We ran mBEEF on AgNiLa₂Ge₄ (Amm2, No. 38) and found that its density of states within about 0.2 eV of the Fermi level is 0.334 states/eV per atom. We ran r²SCAN on Pa2Sn4O9 (I4/m) and found that its bulk modulus is 47 GPa. We ran r²SCAN on the (101) surface of YOsSi (Pnma) and found that its work function is 2.89 eV. When sudburyite (PdSb) (P6₃/mmc, No. 194) is calculated with PBEsol with spin–orbit coupling, the superconducting gap is 0.13 meV, the gap spread is 79 %, the London penetration depth is 37 nm, the coherence length is 890 nm, the Sommerfeld coefficient with phonon enhancement is 3.2 mJ/(K² mol of formula units) and the states of both spins at Fermi level is 0.44 per eV per atom. We ran r²SCAN with spin–orbit coupling on free holes in AsSe₂ (C2/m, No. 12) (remark: The undoped crystal's own electrons and holes change the coefficient by 10 μV/K or more up to 10¹⁹ per cm³ at 900 K, and the second set's often at heavier doping and lower temperature too. Those values hang on the gap, and on giving electrons and holes the same relaxation time. r2SCAN usually makes a gap too narrow. HSE06 gives these bands a gap of 1.06 eV) and found that its Seebeck coefficient at 300 K (doping 1e+18 per cm³) is 487 μV/K, its Seebeck coefficient at 300 K (doping 1e+19 per cm³) is 289 μV/K, its Seebeck coefficient at 300 K (doping 1e+20 per cm³) is 101 μV/K and its Seebeck coefficient at 300 K (doping 1e+21 per cm³) is 36 μV/K. We ran r²SCAN+rVV10 on the (11-20) surface of Zn5TeSe4 (P3m1) and found that its surface ionization energy is 5.52 eV. We ran r²SCAN on PtTi₄N₂ (Cmcm, No. 63) and found that its width of hyperbolic range is 0.00 eV and its mean interband ε2 from 800 to 2500 nm is 40. When OsPuGeH₂ (Cmcm, No. 63) is calculated with r²SCAN, the states at Fermi level with spin-orbit coupling is 0.37 per eV per atom. We ran r²SCAN on LaSc4Au5 (P4/mmm) and found that its width of hyperbolic range is 0.00 eV and its mean interband ε2 from 800 to 2500 nm is 33. When Al₉Fe₃Y₂ (C2/c, No. 15) is calculated with r²SCAN, the magnetic moment is 0.00 μB per atom. We ran N12 on Tl₂MgCaBr₃Cl₃ (P1, No. 1) and found that its electron effective mass is 0.50 electron masses. When IrTe2 (P-3m1) is measured, the plasma energy is 4.84 eV (roughly, in the basal plane, at 300 K, by optical reflectance, on a single crystal). We ran r²SCAN+rVV10 on IrTe₂ (P3̄m1, No. 164) and found that its plasma frequency is 5.02 eV, its rms Fermi velocity is 6.44 ×10⁵ m/s, its resistivity times mean free path is 13.4 ×10⁻¹⁶ Ω m², its lowest plasma frequency is 3.97 eV, its highest plasma frequency is 5.47 eV and its resistivity times mean free path along best axis is 11.3 ×10⁻¹⁶ Ω m². We ran r²SCAN shifted to the HSE06 gap on Ag2P3 (C2/m) and found that its calculated onset above band gap is 0.60 eV, its onset of direct absorption at 10 per μm is 2.00 eV, its direct absorption at 589 nm is 13 per μm and its efficiency of an ideal solar cell 0.5 μm thick by direct absorption is 16.1 %. We ran r²SCAN on Tc₂As₃ (P1̄, No. 2) and found that its resistivity times mean free path along worst axis is 117 ×10⁻¹⁶ Ω m². We ran r²SCAN+rVV10 on LiRbSe (P4/nmm, No. 129) and found that its bulk over shear modulus is 1.79, its longitudinal sound speed is 3.50 km/s, its transverse sound speed is 1.98 km/s, its mean sound speed is 2.20 km/s, its Debye temperature is 221 K and its minimum lattice thermal conductivity is 0.47 W/(m K). When Ga substituting for Ge in TiCoGe (Pnma) (1 in 8) is calculated with r²SCAN, the substitution energy is 0.54 eV. We ran r²SCAN+U on KCu2F5 (Imma) and found that its energy above hull is 48 meV/atom and its density is 3.83 g/cm³. When AgGaO2 (Pna21) is calculated with r²SCAN, the elastic constant (C11) is 114 GPa, the elastic constant (C12) is 98.2 GPa, the elastic constant (C13) is 104 GPa, the elastic constant (C22) is 183 GPa, the elastic constant (C23) is 112 GPa and the elastic constant (C33) is 139 GPa. When Ga2Al2TeS3Se2 (P1) is calculated with rev-vdW-DF2, the calculated smallest direct gap is 1.745 eV. When IrRu₂La₅ (I4/mcm, No. 140) is calculated with r²SCAN, the states at Fermi level with spin-orbit coupling is 0.80 per eV per atom and the cohesive energy with spin-orbit coupling is 5.10 eV/atom. When a vacant Cd site (Va_{Cd}) in SnCd₂SiAs₄ (I4̄, No. 82) (2c position, (x, y, z) = (0, 0.5, 0.25), growth chemical potentials minimizing the defect's E_form) is calculated with r²SCAN+rVV10 with HSE06 band edges (remark: further charges may be stable), the formation energy with Fermi level at valence band top (charge +2) is 2.02 eV, the formation energy with Fermi level at valence band top (charge +1) is 2.33 eV and the formation energy with Fermi level at valence band top (charge -2) is 2.43 eV. When In₂CaTe₄ (I422, No. 97) (-4.5% equibiaxial strain in (001), other strain components zero) is calculated with HSEsol, the calculated band gap is 1.18 eV. When Zn₂PdNi (P4/mmm, No. 123) is calculated with r²SCAN, the nearest neighbours (Ni–Zn) is 2.49 Å and the nearest neighbours (Pd–Zn) is 2.63 Å. We ran r²SCAN+U on HTB-FeF₃ (absolute temperature 600 K) and found that its frequency below which heat is carried in 100 nm grains (50%) is 95 cm-1 and its frequency below which heat is carried in 100 nm grains (90%) is 370 cm-1. We ran HSE06 with spin–orbit coupling on n-type carriers in HP2-SiS₂ and found that its highest power factor over relaxation time (300 K) is 6.7 ×10¹⁰ W/(m K² s), its highest power factor over relaxation time (600 K) is 15 ×10¹⁰ W/(m K² s) and its highest power factor over relaxation time (900 K) is 22 ×10¹⁰ W/(m K² s). When Sr2Cu2MgO2S2 (I4/mmm) is calculated with MACE-MPA-0 (machine-learned potential), the shear modulus (Hill average) is 46.73 GPa, the Young's modulus (Hill average) is 116.4 GPa, the elastic constant C11 is 164.9 GPa, the elastic constant C12 is 60.99 GPa, the elastic constant C13 is 40.26 GPa and the elastic constant C33 is 101.0 GPa. When Pd₃Mg₂Sc₃ (Immm, No. 71) is calculated with r²SCAN, the electrons per atom (filled shells, Sc 3d) is 1.8, the band centre from the Fermi level (filled shells, Sc 3d) is -2.24 eV, the electrons per atom (filled shells, Pd 4d) is 9.3 and the band centre from the Fermi level (filled shells, Pd 4d) is -3.66 eV. We ran HSE on a vacant Zn site (Va_{Zn}) in Zn₂MgS₃ (Imm2, No. 44) (remark: further charges may be stable) and found that its transition level above valence band (+2/0) is 0.86 eV, its transition level below conduction band (+2/0) is 2.83 eV, its transition level above valence band (0/-2) is 1.32 eV and its transition level below conduction band (0/-2) is 2.37 eV. When GaAlAg₂O₄ (P3̄m1, No. 164) (1/1 superlattice) is calculated with HSE, the volume is 11.6 Å³ per atom. We ran r²SCAN on Rh₅WSc₂B₂ (P4/mbm, No. 127) and found that its colour CIELAB (L*) is 73, its colour CIELAB (a*) is 1, its colour CIELAB (b*) is -4 and its colour CIELAB (C*) is 4. Experimentally, unstrained HgS (P3121) has a band gap of 2.1 eV (red form). When cinnabar (HgS) (P3₂21, No. 154) (+1.5% [0001] uniaxial strain) is calculated with SCAN+rVV10, the calculated band gap is 1.78 eV. When kyawthuite (BiSbO₄) (absolute temperature 300 K) is calculated with r²SCAN, the frequency below which heat is carried in 100 nm grains (50%) is 72 cm-1 and the frequency below which heat is carried in 100 nm grains (90%) is 382 cm-1.